First-principles data

Compound; Space group; Case; expt.; Method; Calculated bandgap energy [eV]
ReTe₂; No. 2; -; -; GW (G₀W₀@r2SCAN); 1.0
RhTiRuO₆; No. 163; -; -; HSE06; 1.0
Mg₂Ta₂O₇; No. 2; -; -; HSE06; 5.6
Cs₂ReBr₅Cl; No. 107; -; -; HSE06; 2.8
Rb3Mg2PuCl9; P-3m1; -; -; HSE06; 1.4
UMoB4; Pbam; -; -; r²SCAN; 0.0
perovskite BaZrS3; Pnma; -; band gap = 1.92 eV (single crystal, 295 K, band-to-band photoluminescence); G0W0 with spin-orbit coupling; 2.0
Cs₂CdBrCl₃; No. 71; -; -; HSE06; 4.0
Cu3Au4Ga; Pmma; -; -; r²SCAN; 0.0
WCr3; Cmcm; -; -; HSE06; 0.0
C₇H₅KO₅S; No. 2; -; -; HSE06; 4.6
Sc₂InN₃; No. 71; 15 GPa; -; BEEF-vdW; 1.2